DFT results

Formula, Space group, Case, expt., Theory, Remark, Result
h-BN, "P63/mmc, no. 194", 300 K, "thermal conductivity = 20 W/(m K) (α (hexagonal), ceramic)", r²SCAN+rVV10, -, lattice thermal conductivity 200 W/(m K); isotopically pure lattice thermal conductivity 250 W/(m K); lattice thermal conductivity in 100 nm grains 110 W/(m K); lattice thermal diffusivity 110 mm²/s; isochoric heat capacity 1.85 MJ/(m³ K); heat capacity weighted anharmonic linewidth percent of frequency 0.46
orthorhombic FeMnMg14O16, "Pmmm, no. 47", -, -, r²SCAN+U, -, electron mass (along a) 0.36 m_e; electron mass (along c) 0.37 m_e; electron mass (along b) 0.37 m_e
monoclinic Al2BiBO6, "C2/c, no. 15", -, -, r²SCAN shifted to the HSE06 gap+SOC, -, refractive index at long wavelengths 1.95; electronic permittivity 3.81; refractive index at 589 nm 2.01; birefringence at long wavelengths 0.094; birefringence at 589 nm 0.099; Abbe number 24
hexagonal CrTiB4, "P6/mmm, no. 191", -, -, r²SCAN, -, resistivity times mean free path along worst axis 16.1 ×10⁻¹⁶ Ω m²; spin polarisation of current 33 %
amorphous Ga2O3, -, "interstitial Ag, mean over sites", -, r²SCAN, the same calculation in HSE06 failed its lab check; a learned potential made the glass; only 3 of 6 sites gave a value, transition level above valence band (+1/-1) 2.80 eV
orthorhombic VKO3, "Pbcm, no. 57", -, volume = 15.87 Å³/atom (diffraction), r²SCAN+U, -, volume 15.7 Å³ per atom
tetragonal In4Au3Ba, "P4/mmm, no. 123", -, -, r²SCAN, -, quadrupole coupling size (In) 70.4 MHz; highest NQR line (In) 10.9 MHz
orthorhombic Ag2GeO3, "P212121, no. 19", "Cl-for-O substitution, 4a (0.15, 0.92, 0.96)", -, r²SCAN with HSE06 band edges, further charges may be stable, transition level above valence band (+1/0) 1.23 eV; transition level below conduction band (+1/0) 0.08 eV
GaP0.622Sb0.378, "F-43m, no. 216", substitutionally disordered alloy, -, r²SCAN+rVV10, -, volume 22.9 Å³ per atom
orthorhombic CaTe2O5, "Pbcn, no. 60", -, -, r²SCAN, -, mean phonon frequency (Ca) 235 cm-1; mean phonon frequency (Te) 172 cm-1; mean phonon frequency (O) 399 cm-1
MnHfBr6, P-31c, -, -, r²SCAN+U+rVV10 shifted to the HSE06 gap, -, onset of direct absorption at 1 per μm 3.89 eV; calculated onset above band gap 0.03 eV; onset of direct absorption at 10 per μm 3.98 eV; direct absorption at 589 nm 0.00 per μm; efficiency of an ideal solar cell 0.5 μm thick by direct absorption 0.1 %
tetragonal MnSrF4, "I41/a, no. 88", "(001) facet, outermost layer 2 F, subsurface SrMn", -, r²SCAN+U, -, calculated gap at face 4.21 eV
cubic Bi5AgS8, "F-43m, no. 216", -, -, r²SCAN, signs depend on the cell's orientation, second-harmonic coefficient (d14) 34.2 pm/V
monoclinic MnNa3Sb2Se6, "C2/m, no. 12", -, -, r²SCAN, -, states at Fermi level with spin-orbit coupling 0.48 per eV per atom
BaRh4Bi12, Im-3, -, -, r²SCAN+rVV10, -, states at the Fermi level per eV per atom of its element (Ba 5d) 0.24; states at the Fermi level per eV per atom of its element (Rh 4d) 0.82; states at the Fermi level per eV per atom of its element (Bi 6s) 0.10; states at the Fermi level per eV per atom of its element (Bi 6p) 0.36
triclinic C4H9CaCl2N3O11, "P-1, no. 2", -, -, r²SCAN+rVV10, -, mean Bader charge (Ca) 1.68 e; mean Bader charge (C) 0.90 e; mean Bader charge (O) -1.11 e; mean Bader charge (N) -1.33 e; mean Bader charge (H) 0.48 e; mean Bader charge (Cl) 3.32 e
clinopyroxene ScNaGe2O6, -, positive charge carriers (holes), -, HSE06+SOC, -, highest power factor over relaxation time (300 K) 9.4 ×10¹⁰ W/(m K² s); highest power factor over relaxation time (600 K) 16 ×10¹⁰ W/(m K² s); highest power factor over relaxation time (900 K) 18 ×10¹⁰ W/(m K² s)
27R-SiC, R3m, +2% uniaxial strain along [0001], "unstrained SiC (3C, F-43m): electronic permittivity = 6.52 (300 K); unstrained SiC (moissanite, P63mc): size of the birefringence = 0.043 (synthetic); unstrained SiC (phase not stated): refractive index = 2.68 (average index)", r²SCAN, -, lowest optical phonon at the zone centre (negative if imaginary) 102.2 cm⁻¹; mean electronic relative permittivity 6.675; long-wavelength refractive index (mean over directions) 2.584; birefringence (extraordinary less ordinary index) 0.078
Mg2AsN3, Cmc21, "O on N's site, site 8b at 0.15 0.19 0.41", -, r²SCAN with HSE06 band edges, -, emission width at 300 K (hole capture at charge -1) 0.64 eV
tetragonal InCu2Pd5, "I4/mmm, no. 139", -, -, r²SCAN, -, quadrupole coupling size (In) 62.4 MHz; highest NQR line (In) 10.4 MHz
HfO2, Pca21, -, -, "derived from HSE06, and from the Bethe-Salpeter equation (on r²SCAN's bands, from G0W0's gap), with any spin-orbit correction", -, "photon energy of the first bright exciton, with its try's spin-orbit shift 6.07 eV"
rhombohedral KSbTe2, "R-3m, no. 166", -, -, HSE06, -, calculated least direct gap 1.66 eV
orthorhombic PuNiPb2O8, "Cmmm, no. 65", -, -, r²SCAN+U, -, "sizes of spin moments (with spin-orbit coupling, Ni) 1.70 μB; sizes of spin moments (with spin-orbit coupling, Pu) 1.85 μB"
substitutional P on the Si site at the NiSi(010)/Si(001) interface, -, 1.69×10¹⁴/cm², -, r²SCAN, an idealized interface; this method failed its lab check, segregation energy (from the interior of Si) -0.74 eV; segregation energy (from the interior of NiSi) -0.60 eV; partition energy (inside NiSi less inside Si) -0.14 eV; shift of the electron barrier (doped less clean) -0.07 eV